Simulation summary

Compound, Symmetry, Case, Functional, Remark, Result, measured
SrCa2Ge4, Immm, -, r²SCAN, -, elastic constant (C11) 102 GPa; elastic constant (C12) 30.0 GPa; elastic constant (C13) 26.0 GPa; elastic constant (C22) 94.4 GPa; elastic constant (C23) 21.0 GPa; elastic constant (C33) 87.0 GPa, -
Nd7Cu8O16, I4/mmm, -, "r²SCAN, from the optical spectrum", -, plasma energy of the free electrons 2.56 eV, -
TiCrC2(10-10) slab, P63/mmc, -, the study of adsorption in HSE06 (starting from r²SCAN's structures), -, adsorption energy of O by HSE06 -0.617 eV, -
Ti2SnO6, P-31m, 119Sn Mössbauer resonance, r²SCAN, -, isomer shift against CaSnO3 or SnO2 (Sn) 0.04 mm/s; quadrupole splitting (Sn) 0.06 mm/s; field gradient Vzz (Sn) -0.77 ×10²¹ V/m²; field gradient's asymmetry (Sn) 0.00, -
Ga3NPSb, P3m1, at 6 GPa, GGA-PBEsol, -, lowest optical phonon at the zone centre (negative if imaginary) 33.75 cm⁻¹, -
Ta3Ir5, Amm2, at 3 GPa, GGA-PBEsol, -, volume 15.0 Å³/atom, -
rhombohedral perovskite praseodymium aluminate, -, -, r²SCAN+rVV10, 4f moments left out, net magnetic moment 0.00 μB/atom, -
WAlO4, C2/m, "ε_biax = +3% in the (100) plane, all other strains zero", LDA, doubtful, mean electron effective mass 1.98 m_e, -
Pb2Ge(SeO3)4, P21/c, -, G0W0 from r²SCAN (with r²SCAN's spin-orbit coupling added), -, calculated least direct gap by G0W0 with spin-orbit coupling 5.40 eV; calculated excess of the least direct gap over the band gap by G0W0 with spin-orbit coupling 0.15 eV, -
La2SiAs, Cmcm, -, r²SCAN+rVV10, -, elastic constant (C11) 133 GPa; elastic constant (C12) 46.3 GPa; elastic constant (C13) 58.7 GPa; elastic constant (C22) 108 GPa; elastic constant (C23) 27.5 GPa; elastic constant (C33) 123 GPa, -
LaMgCuGa2, I-4m2, -, r²SCAN, -, plasma frequency 5.08 eV; rms Fermi velocity 6.98 ×10⁵ m/s; resistivity times mean free path 14.3 ×10⁻¹⁶ Ω m²; lowest plasma frequency 4.71 eV; highest plasma frequency 5.74 eV; resistivity times mean free path along best axis 11.6 ×10⁻¹⁶ Ω m², -
HfV2Ta6C6, Immm, "(010) biaxial strain, ε = -2.4%", PET-OMAD-S (machine-learned potential), -, volume 12.0 Å³/atom, -
Pt2AuSi4, R-3m, -, r²SCAN, elastically unstable, elastic constant (C11) 184 GPa; elastic constant (C12) 146 GPa; elastic constant (C13) 94.3 GPa; elastic constant (C33) 315 GPa; elastic constant (C44) -37.8 GPa; elastic constant (C14) -23.7 GPa, -
TiNbCN, C2/m, -, HSE, doubtful: it includes the strain energy of another functional's geometry, formation energy -1.19 eV/atom, -
CHF2KO4S2, P21/c, -, r²SCAN+rVV10, -, elastic constant (C46) -0.4 GPa, -
ZnWO4, P2/c, -, r²SCAN, without LO-TO splitting, highest zone-center phonon frequency 901 cm-1, "highest zone-centre phonon = 908 cm⁻¹ (wolframite, monoclinic, powder, 300 K, Raman scattering)"